Computed values

ZnSeS2 in Ama2 by r2SCAN meta-GGA → ε_s 10
Mg2SiS4 in I-42m by r2SCANh → ΔE_f -1.3 eV atom⁻¹
SrEuSe2 in P63mc by r2SCAN meta-GGA → highest magnetic moment on any atom 6.87 Bohr magnetons, saturation magnetisation μ_0M_s 0.67 T, energetic preference for ferromagnetism over the lowest-lying alternative ordering 0.0 meV per magnetic atom
BaNi2Ge in R-3m by r2SCAN meta-GGA → volume 20 Å³/atom
In3SbS4 in I-43m by GGA-PBE → volume 29 Å³/atom
Mg2ZnCl6 in C2/m, sheet, 2 layers by PET-OMat-S+D3(BJ) (machine-learned potential) → energy of cleavage 0.2 J/m²
SrGe(BO3)2 in R-3 by GGA-PBE → theoretical density 4.12 g/cm^3, decomposition energy (negative if stable) 21 meV atom⁻¹, atomisation energy per atom 6.03 eV atom⁻¹
L12 TiPd3 in Pm-3m, +1.6% uniaxial strain along [001] by MEAM (force field) → volume 15 Å³/atom; vs measured: unstrained TiPd3 (Pm-3m): volume = 13.94 Å³/atom (diffraction)
zinc-blende GaP in F-43m, +0.8% biaxial strain in the (001) plane by GW (G₀W₀@PBE) → calculated smallest valence-to-conduction band gap at the same k-point 2.652 eV; vs measured: unstrained GaP (F-43m): smallest direct gap = 2.88 eV
tetragonal LaC2 in I4/mmm, at 8 GPa by GGA-PBEsol → relative volume variation -6.717 %
Mg2Cr(PO4)2 in P21/c by r2SCAN+U → highest magnetic moment on any atom 3.19 Bohr magnetons, saturation magnetisation μ_0M_s 0.00 T, energetic preference for ferromagnetism over the lowest-lying alternative ordering -2 meV per magnetic atom
Li2MgSiSe4 in I-4 by r2SCAN meta-GGA → maximum phonon frequency ω_max at the Gamma point (no NAC) 418 cm^-1, position of the strongest Raman peak between 120 and 400 cm⁻¹ 223 cm^-1, Raman efficiency of the most intense line between 120 and 400 cm⁻¹ 309.5 10⁻⁹ per cm and steradian, total Raman efficiency S_tot in the 120–400 cm⁻¹ window without LO lines 736.8 10⁻⁹ per cm and steradian, Raman area ratio A_peak/A_total (strongest peak within 120–400 cm⁻¹ over full spectrum) 36 %
RbBeAuS2 in Cccm by HSEsol → net spin moment 0.0 μB per atom
Rb2PtI6 in Fm-3m, neutral I vacancy, 36-atom cell, from the pure elements by LAK (remark: doubtful: it includes the strain energy of another functional's geometry) → formation energy 0.8 eV
LiBeH3 in C2/c by r2SCAN meta-GGA → net spin moment 0.0 μB per atom
Cr2CCl2 in P-3m1 by r2SCAN+U → volume 16 Å³/atom
Ag2InGe in P4/mmm by GGA-PBEsol → volume 19 Å³/atom
ScGaInN3 in Pm, 1 + 1 superlattice by GGA-PBE → volume 14 Å³/atom
LaNi4Au in P-6m2 by MACE-MPA-0 (machine-learned potential) → lowest zone-centre optic mode frequency (negative when imaginary) 54.27 cm^-1
TaVC2 in P-3m1 by r2SCAN meta-GGA (remark: without LO-TO splitting) → highest Γ-point phonon frequency 654 cm^-1
LuGaTe2 in Fd-3m by r2SCAN meta-GGA → net spin moment 0.0 μB per atom
Cs2CrZrN4 in I-4 by GGA-PBE → volume 21 Å³/atom
alpha-GeTe in R3m by PET-OMAD-S (machine-learned potential) (remark: without LO-TO splitting) → highest Γ-point phonon frequency 109 cm^-1; vs measured: highest zone-centre phonon = 127 cm⁻¹ (rhombohedral ferroelectric, Raman scattering)
CdZnCl4 in C2/m, sheet, 2 layers by PBE+D3(BJ) → energy of cleavage 0.2 J/m²